## copper manganese fluoride (CuMnF6) (R-3)
r2SCAN+U results
single-crystal elastic constant C15: -3.6 GPa

## C22H14 (P-1), at 0.5 GPa
HSE06+D3 results
remark: doubtful: two programs disagree under rVV10
a: 6.100 Å
expt.: C22H14 (P-1): a = 6.256, b = 7.813, c = 14.615 Å (powder, 295 K, energy-dispersive XRD, on the paper's own axes)

## lanthanum aluminum silicide (LaAlSi) (I41md)
r2SCAN results
ε2^inter(3 eV): 14
ε2^inter(5 eV): 8.6

## Pb2Te3 (C2/c)
HSE06 results
computed minimum direct energy gap: 0.83 eV

## cobalt palladium tantalum sulfide (Co2PdTa4S12) (C2/m)
r2SCAN+rVV10 results
Co 3d orbital occupancy per atom: 7.7
Co 3d-band center vs. EF (occupied states): -1.88 eV
Pd 4d orbital occupancy per atom: 8.8
Pd 4d-band center vs. EF (occupied states): -3.15 eV
Ta 5d orbital occupancy per atom: 3.8
S 3p orbital occupancy per atom: 4.4

## intermetallic PuSn2 (I41/amd)
r2SCAN results
largest sphere-integrated spin magnetisation: 5.16 μB
energy difference E_non-AM − EAM between the most stable non-altermagnetic and altermagnetic orders: -31 meV per magnetic atom

## lithium niobium oxide (LiNb8O14) (Pbam)
r2SCAN results
magnetic moment: 0.04 μ_B/atom

## chalcopyrite MgSiP2 (I-42d), point defect Si_i, growth conditions giving the lowest defect formation energy
r2SCAN with HSE06 band edges results
remark: further charges may be stable
E_f(q = +2, EF = E_VBM): 1.50 eV
E_f(q = +1, EF = E_VBM): 2.42 eV
E_f(q = 0, EF = E_VBM): 3.34 eV